Calculated properties

Q: What does HSE give for K2Ti3O7 [Aem2]?
A: The calculated band-gap energy is 5.32 eV.

Q: What does r²SCAN+rVV10 give for Cs2KInCl6 [Fm-3m]?
A: The E_form is -2.06 eV per atom.

Task: estimate the DFT-LDA result for rock-salt MgO.
Answer: volume per atom 9.0 A^3/atom
Experiment gives MgO (Fm-3m) a volume of 9.34 Å³/atom (300 K, diffraction).

Task: estimate the r²SCAN result for Ba2Zn3In [Cm].
Answer: volume per atom 27.5 A^3/atom